First-principles data

the cubic barium fluoride (111)/orthorhombic PdP2O6 (210) interface was studied in r2SCAN+rVV10 with HSE06 band edges, where its valence band offset ΔEv (positive if lower in PdP2O6) equals -1.90 eV and its conduction band offset ΔEc (positive if lower in PdP2O6) equals 2.99 eV. monoclinic RuFeP4 (P2/m) (+1% (001) biaxial strain) was studied in HSE06, where its computed minimum direct band gap equals 1.625 eV, its harmonic mean of the directional hole effective masses equals 0.358 m0, its energy relative to the unstrained structure equals 4.003 meV atom⁻¹ and its avg. in-plane stress (+ = tension) equals 4.934 GPa. monoclinic Zn2Ge2As3P (C2) was studied in r2SCAN+rVV10, where its bulk modulus equals 76 GPa. Within r2SCAN, hexagonal Sc7P3 (P63mc) is found to have a net magnetization of 0.1 μ_B/atom. monoclinic Rb3TbDy2O6 (C2/m) was studied in r2SCAN (remark: 4f levels left out), where its E_above_hull equals 1 meV atom⁻¹ and its mass density equals 6.76 g/cm³. Within r2SCAN + SOC, holes in monoclinic ordered Cs0.5Li0.5F (C2/c) (remark: The holes are so heavy that they may hop rather than move in bands, which the calculation assumes) is found to have a 900 K Seebeck coefficient when doped to 1e+18 carriers per cubic centimeter of 929 μV/K, a 900 K Seebeck coefficient when doped to 1e+19 carriers per cubic centimeter of 731 μV/K, a 900 K Seebeck coefficient when doped to 1e+20 carriers per cubic centimeter of 532 μV/K and a 900 K Seebeck coefficient when doped to 1e+21 carriers per cubic centimeter of 334 μV/K. tetragonal CrSn2O6 (P42/mnm) was studied in PBEsol+DMFT, where its largest long-lived d-shell local moment in the paramagnetic state equals 2.007 μB and its largest equal-time local magnetic moment of any d shell equals 2.330 μB. monoclinic HfZr2Pd4P4 (Pm) was studied in r2SCAN, where its ε2^inter(3 eV) equals 15 and its ε2^inter(5 eV) equals 8.3. Within r2SCAN, monoclinic MgPd8Pt2 (C2/m) is found to have a ΔEf of -0.2 eV atom⁻¹. tetragonal Mg3Y4Ga (P4/mmm) (+3% (001) biaxial strain) was studied in PBEsol, where its atomic volume equals 26 Å^3/atom. Measurements on Ba3Nb2O8 (R-3m) find a volume of 17.29 Å³/atom (diffraction). palmierite-type Ba3Nb2O8 was studied in MACE-MPA-0 (machine-learned potential), where its atomic volume equals 18 Å^3/atom. Within PBEsol + SOC, PtTe (R-3m) is found to have a ħω_p,a of 6.4 eV and a c-axis plasma frequency of 4.7 eV. CaIr4Ga6 (I-42m) was studied in r2SCAN, where its bare Drude plasma energy equals 2.60 eV, its lowest principal unscreened plasma frequency equals 2.37 eV, its lowest plasmon excitation energy equals 14.21 eV, its plasmonic quality factor −ε1/ε2 at 633 nm equals 0.11, its solar-weighted absorptance of an optically thick sample equals 46 % and its daylight transmittance of a 10 nm film equals 33 %. Within r2SCAN with HSE06 band edges, Sn on Be's site in chalcopyrite BeSnAs2 (I-42d) (in the growth that favours it most) (remark: further charges may be stable) is found to have a formation energy for EF in the middle of the band gap of 1.22 eV. Within r2SCAN, orthorhombic RbKAuAs (Ama2) is found to have an atomic volume of 31 Å^3/atom. Within r2SCAN, InRh5S8 (F-43m) is found to have a normalized first moment of the occupied S 3p projected density of states about EF of -4.30 eV. monoclinic Li5NpSe5 (C2/m) was studied in r2SCAN, where its E_above_hull equals 92 meV atom⁻¹, its energy of cohesion equals 3.61 eV atom⁻¹, its mass density equals 4.38 g/cm³ and its SOC-corrected formation energy equals -1.350 eV atom⁻¹. Within HSE06 + SOC, orthorhombic indium monoiodide (InI) (Cmcm) is found to have an undoped conductivity σ divided by scattering time τ at 900 K of 0.0013 ×10¹⁸ per Ω m s. The (110) facet of orthorhombic zinc(II) sulfate (ZnSO4) (Cmcm) (top layer a half layer of Zn, then O, from the bulk band edges) was studied in HSE06, where its surface ionisation energy equals 8.5 eV. Within r2SCAN, orthorhombic Sc3BS6 (Cmc21) is found to have an E_above_hull of 94 meV atom⁻¹, an energy of cohesion of 5.28 eV atom⁻¹ and a mass density of 3.02 g/cm³. monoclinic La4SnSbSe2 (P2/m) was studied in r2SCAN+rVV10, where its C11 equals 101 GPa, its C12 equals 33.1 GPa, its C13 equals 44.8 GPa, its C22 equals 105 GPa, its C23 equals 47.5 GPa and its C33 equals 92.2 GPa. Within PBEsol, monoclinic Sr3MgIn2 (P2/m) is found to have an electronic DOS in a window of about ±0.4 eV centered on the Fermi energy of 0.686 states/eV per atom, an isotropic shear modulus μ (Hill approximation) of 17.35 GPa, a Hill-averaged Young's modulus of 43.12 GPa, a polycrystalline Poisson's ratio ν (Hill average) of 0.243, a vL (polycrystal) of 3.426 km/s and a polycrystalline transverse sound velocity of 1.996 km/s. trigonal NiPd3Cu2 (P-3m1) (u: 5.0, double counting: fixed, bands: pbesol, kelvin: 600) was studied in PBEsol+DMFT at 600 K with U = 5 eV and a fixed double counting, paramagnetic, where its computed paramagnetic-phase band gap from dynamical mean-field theory equals 0.0 eV, its maximum single-axis long-lived local moment of the paramagnetic phase from DMFT equals 0.72 μB and its highest DMFT-calculated instantaneous local moment along the quantization axis equals 1.09 μB. tetragonal V2WSi2 (P4/mbm) was studied in r2SCAN, where its ε2^inter(3 eV) equals 17 and its ε2^inter(5 eV) equals 9.6. Within HSE06, orthorhombic Li2SbAsS4 (Imma) is found to have a computed electronic band gap of 1.6 eV. Within r2SCAN, rhombohedral Ti2Zn2C (R-3m) is found to have a partial DOS of Ti 3d states at EF per eV and Ti atom of 0.57, a partial DOS of Zn 3d states at EF per eV and Zn atom of 0.005 and a partial DOS of C 2p states at EF per eV and C atom of 0.080. Nitrogen on the oxygen site (N_O) in monoclinic calcium dioxide (CaO2) (C2/c) (μi fixed by the host's decomposition phases) was studied in r2SCAN with HSE06 band edges, where its formation energy at the VBM for charge state +1 equals 2.26 eV, its formation energy at the VBM for charge state 0 equals 3.58 eV and its formation energy at the VBM for charge state -1 equals 6.55 eV. monoclinic In3ThCl7 (Cm) was studied in r2SCAN+rVV10, where its minimum Th–Cl interatomic distance equals 2.68 Å and its minimum In–Cl interatomic distance equals 2.90 Å. Within LDA, antimony on the niobium site (Sb_Nb) in WC-type niobium(III) nitride (P-6m2) (1 out of 18) (remark: doubtful: it includes the strain energy of another functional's geometry) is found to have a substitution energy E_sub of 5.4 eV. monoclinic TlYBeF6 (P21/m) was studied in r2SCAN, where its per-atom electron population of the occupied F(2p) states equals 5.6 and its occupied F 2p band center relative to the valence band maximum equals -2.70 eV. A 2D slab of scandium oxide bromide (ScOBr) was studied in HSE06, where its ionisation energy equals 8.1 eV. A neutral O vacancy in orthorhombic Ba2SiO4 (Pnma) (site 4c at 0.49 0.25 0.58, O-rich) was studied in r2SCAN, where its E_f (unrelaxed) equals 6.23 eV and its change in net magnetic moment equals 0.0 μB.